[measured] NdOs4Sb12 (Im-3, Z = 2, X-ray diffraction): unit cell volume = 804 Å³
[measured] TiN (Fm-3m, 8 atoms per cell): unit cell volume = 75 Å³